LiBi₃O₈ (C2/m)
functional: DFT (LDA)
calculated VBM–CBM gap: 0.00 eV

Cu2GeS3 (Cmc21)
functional: hybrid DFT (HSE06)
calculated VBM–CBM gap: 0.54 eV
experimental value: Cu2GeS3 (Cc): band gap = 1.65 eV (powder, 295 K, quantum-efficiency edge)

Sc₆Sn₂O (Fm3̄m)
functional: DFT (r2SCAN)
calculated VBM–CBM gap: 0.00 eV

ScSe₂ (P1̄), isolated sheet, thickness of 2 layers
functional: DFT (LDA)
calculated VBM–CBM gap: 1.35 eV

FeTeS (Pmn2₁)
functional: hybrid DFT (HSE06)
calculated VBM–CBM gap: 1.30 eV

Ti₅Nb₃ (P4/mmm)
functional: PBEsol+DMFT
calculated VBM–CBM gap: 0.00 eV

Sr₂Ir₂CuSi₃(010) (Amm2), 10.5 Å slab
functional: DFT (LDA)
calculated VBM–CBM gap: 0.00 eV

ZnO (P63/mmc)
functional: hybrid DFT (HSE06)
calculated VBM–CBM gap: 2.60 eV
experimental value: ZnO (wurtzite, P63mc): band gap = 3.37 eV (bulk)

Ca₆N₃I₂F (P3̄m1)
functional: hybrid DFT (HSE06)
calculated VBM–CBM gap: 2.96 eV

GeNS3 (R-3)
functional: r2SCAN+rVV10
calculated VBM–CBM gap: 0.00 eV

hexagonal diamond (carbon)
functional: PBEsol+D3
calculated VBM–CBM gap: 3.24 eV
experimental value: C (phase not stated): band gap = 5.5 eV (293 K, insulating carbon)

Zr₃GeO₈ (I4̄2m)
functional: hybrid DFT (HSE06)
calculated VBM–CBM gap: 5.77 eV

Nd2NiO4 (Cmce)
functional: r2SCAN+U
remark: 4f levels left out
calculated VBM–CBM gap: 2.75 eV

Mg₂CdZnO₄ (R3̄m), 15 GPa
functional: N12
calculated VBM–CBM gap: 2.43 eV

RaPbTeO₆ (P312)
functional: hybrid DFT (HSE06)
calculated VBM–CBM gap: 3.20 eV

Sb₄Se₄BrCl₃ (P3m1), -2.4% strain applied along the [11̄00] axis
functional: PBEsol+D3(BJ)
calculated VBM–CBM gap: 0.87 eV

NaMg₂Zn₂Bi₃ (R3̄m)
functional: TASK
calculated VBM–CBM gap: 0.42 eV

elemental chlorine (Cl) (Cmce), uniaxial strain ∥ [100]: +2.25%, transverse dimensions constant
functional: HSE06+D3
calculated VBM–CBM gap: 4.40 eV

RbK₂Br₃ (Immm)
functional: hybrid DFT (HSE06)
calculated VBM–CBM gap: 5.61 eV

Ag₂ZnSnS₃Se (Cm)
functional: evGW0@r2SCAN
calculated VBM–CBM gap: 1.16 eV

NaSmS₂ (R3̄m)
functional: DFT (r2SCAN)
remark: 4f levels left out
calculated VBM–CBM gap: 2.57 eV

Pt₂PdSi (Cmcm)
functional: hybrid DFT (HSE06)
calculated VBM–CBM gap: 0.00 eV

Ba₂BiTaO₆ (C2/m)
functional: hybrid DFT (HSE06)
calculated VBM–CBM gap: 3.54 eV
experimental value: Ba2BiTaO6 (R-3): band gap = 3.2 eV (film, 40 nm, optical absorption)

WIrNi₂Ge₂ (P4mm)
functional: hybrid DFT (HSE06)
calculated VBM–CBM gap: 0.00 eV